r2SCAN with HSE06 band edges gives F replacing S in cubic Na₂S a PL FWHM (300 K, hole capture, initial charge 0) of 0.49 eV.
r²SCAN gives MnCu₇ [Fm3̄m] a maximum local magnetic moment of 3.89 μB, a saturation magnetisation μ_0M_s of 0.00 T, an abs((N_↑ − N_↓)/(N_↑ + N_↓)) at E_F of 0.00 % and a min(E_non-FM) − E_FM of -39 meV per magnetic atom.
r²SCAN gives the (110) surface of K2NiF4-type Ca₂SiO₄ an E_surf of 1.2 J/m2.
r²SCAN predicts that Ga₅Sb₄P [I4̄] (temperature: 300) has a κ_ph ∥ c (300 K, BTE, r2SCAN) of 18.30 W m⁻¹ K⁻¹.
HSE predicts that RbCuZrS₃ [Cmcm] (geometry: r2SCAN) has a calculated minimum direct band gap of 1.50 eV. When it is measured, the band gap is 1.44 eV (diffuse reflectance).
rVV10 gives C₄H₂₀B₄F₂N₂O₆ [P1̄] (at 3 GPa) an electron effective mass m* of 3.30 m₀.
r2SCAN+rVV10 shifted to the HSE06 gap predicts that Cs₂Tl₂MgBr₆ [C2/m] has a photon energy at which the direct absorption coefficient reaches 1 μm⁻¹ of 4.46 eV, a calculated energy difference ΔE (absorption onset minus band gap) of 0.46 eV, a photon energy at which the direct absorption coefficient reaches 10 μm⁻¹ of 4.85 eV, an absorption coefficient at 589 nm from direct transitions of 0.00 per μm and an ideal PCE at 0.5 μm absorber thickness (direct transitions only) of 0.0 %.
r²SCAN gives the (221) surface of Nb3Al2N [P4132] an E_surf of 2.2 J/m2.
r²SCAN gives Ca2AuP [P21/m] a C46 of -3.3 GPa.
r²SCAN predicts that W₆Ge [C2/m] (spin-unpolarized) has a ΔH_f of 0.1 eV atom⁻¹.
GGA-PBEsol predicts that Tl₂BaCd₂O₄ [C2/m] (remark: doubtful) has a direction-averaged optical dielectric constant of 6.553 and an isotropically averaged refractive index n(λ → ∞) of 2.560.
GGA-PBEsol predicts that ZnZrO₃ [Pnma] has a lowest zone-centre optic mode frequency (negative when imaginary) of -51.97 cm⁻¹, a direction-averaged optical dielectric constant of 5.354 and an isotropically averaged refractive index n(λ → ∞) of 2.314.
r²SCAN predicts that NbNi [Pmma] ([001] axis strained uniaxially by +2.4%) (remark: doubtful) has an elastic strain energy of 3.809 meV atom⁻¹.
r²SCAN predicts that HfTiNi₂Cu₂Ga₂ [P4̄m2] has a principal component of the electric field gradient at the copper site of -0.59 ×10²¹ V/m², an electric field gradient asymmetry η at the copper nucleus of 0.77, a modulus of the copper nuclear quadrupole coupling e²Qq/h of 3.16 MHz and a highest Cu NQR frequency of 1.73 MHz.
r²SCAN gives CsZr₁₁Al₃Sb₂ [P4/mmm] a ΔH_f of -0.4 eV atom⁻¹.
r²SCAN predicts that Na3AgCl4 [I4/mmm] has an effective mass of electrons in the (001) plane of 0.40 m₀ and an electron m* (∥ c) of 0.51 m₀.
GGA-PBEsol predicts that CaZnSi [Cmcm] has an electronic DOS in a window of about ±0.4 eV centered on the Fermi energy of 0.272 states/eV per atom.
PBE+U gives Ba₂IrCrO₆ [Fm3̄m] a ΔH_f of -2.3 eV atom⁻¹.
DFT-LDA predicts that monoclinic tetrathiafulvalene (C₆H₄S₄) has a direction-averaged hole mass m_h (harmonic mean) of 2.079 m₀.
r²SCAN predicts that AuCrGeS₃ [Cmcm] has an n-type DOS effective mass of 1.7 m₀, a conduction band effective density of states N_c at 300 K of 5.6e+19 cm⁻³, a separation between the lowest conduction band and the next one of the same spin of 0.46 eV, a m_h* of 2.2 m₀, a hole DOS mass m_dh of 3.8 m₀ and a valence-band effective DOS at 300 K of 1.8e+20 cm⁻³.
r²SCAN predicts that NbPtAu [Cmcm] has an average volume per atom of 17 Å3/atom.
r2SCAN+rVV10 gives 73.9Al₂O₃·26.1WO₃ glass (remark: a learned potential made the glass; this method failed its lab check; its conductivities tend to be low) an Allen–Feldman thermal conductivity κ_AF at T = 100 K of 0.419 W m⁻¹ K⁻¹, an Allen–Feldman thermal conductivity κ_AF at T = 150 K of 0.657 W m⁻¹ K⁻¹, an Allen–Feldman thermal conductivity κ_AF at T = 200 K of 0.841 W m⁻¹ K⁻¹, an Allen–Feldman thermal conductivity κ_AF at T = 250 K of 0.977 W m⁻¹ K⁻¹, an Allen–Feldman thermal conductivity κ_AF at T = 400 K of 1.21 W m⁻¹ K⁻¹ and an Allen–Feldman thermal conductivity κ_AF at T = 500 K of 1.29 W m⁻¹ K⁻¹.
HSE predicts that AgBiBr₄ [P2/c] has a calculated minimum direct band gap of 3.00 eV.
r2SCAN+rVV10 with HSE06 band edges gives a native Sb interstitial in GaAl₃Sb₄ [P4̄3m] a zero-phonon line energy E_ZPL for capture of a hole by the defect with charge 0 of 0.70 eV, a relaxation energy for hole capture in charge state 0 of 0.59 eV, a mean phonon energy E_ph for capture of a hole by the 0 charge state of 8 meV, a Huang–Rhys factor (lower bound) for hole capture in the 0 charge state of 78.2 and a classical barrier height E_b for nonradiative h⁺ capture at q = 0 of 0.01 eV.
r²SCAN predicts that a neutral vacant O site in Sr₅Ga₆O₁₄ [P2₁/c] (4e site (0.23, 0.58, 0.65), under O-rich conditions) has an energy of formation of 4.4 eV.
r2SCAN with spin–orbit coupling gives Cu₂InGaTe₄ [I4̄] (remark: The undoped crystal's own electrons and holes change the coefficient by 10 μV/K or more up to 10¹⁸ per cm³ at 600 K and up to 10¹⁹ at 900 K, and the second set's often at heavier doping and lower temperature too. Those values, of which some even have their sign reversed, hang on the gap, and on giving electrons and holes the same relaxation time. r2SCAN usually makes a gap too narrow. HSE06 gives these bands a gap of 1.00 eV) a 300 K thermoelectric power (TEP) without doping of -566 μV K⁻¹, a 600 K thermoelectric power (TEP) without doping of -272 μV K⁻¹ and a 900 K thermoelectric power (TEP) without doping of -169 μV K⁻¹.
r2SCAN and r2SCAN+rVV10 gives Ga2SnSe4 [Cccm] (remark: has imaginary modes) an ε_inf of 9.68, a refractive index of 3.11, a birefringence Δn of 0.109, a sub-gap reflectivity R of 0.264, an electronic polarisability of 31.5 Å³ per formula unit and a highest polar LO phonon frequency of 278 cm⁻¹.
r2SCAN+rVV10 predicts that CaLaAu₂Sb₂ [P6₃/mmc] has a mean net atomic charge of Ca from Bader analysis of 1.44 e, a mean net atomic charge of La from Bader analysis of 1.66 e, a mean net atomic charge of Au from Bader analysis of -0.98 e and a mean net atomic charge of Sb from Bader analysis of -0.57 e.
r2SCAN with spin–orbit coupling gives mobile electrons in MgSiF₆ [R3̄] a thermopower S with 1e+18 carriers/cm³ at 900 K of -563 μV K⁻¹, a thermopower S with 1e+19 carriers/cm³ at 900 K of -366 μV K⁻¹ and a thermopower S with 1e+20 carriers/cm³ at 900 K of -179 μV K⁻¹.
r²SCAN predicts that Y4CuSn8 [Pmm2] has a reflectivity (450 nm) of 53 %, a reflectivity (550 nm) of 54 %, a reflectivity (633 nm) of 56 % and a reflectivity (650 nm) of 56 %.
GGA-PBEsol gives NiAs-type ScTe [P6₃/mmc] a lowest zone-centre optic mode frequency (negative when imaginary) of 119.6 cm⁻¹.
r2SCAN+rVV10 predicts that MgGaAlTe₄ [I4̄] (for T = 300 K) has a Λ_median of heat-carrying phonons of 72 nm, a thermal-conductivity-weighted median phonon group velocity of 1.7 km s⁻¹ and a median lifetime of heat-carrying phonons of 39 ps.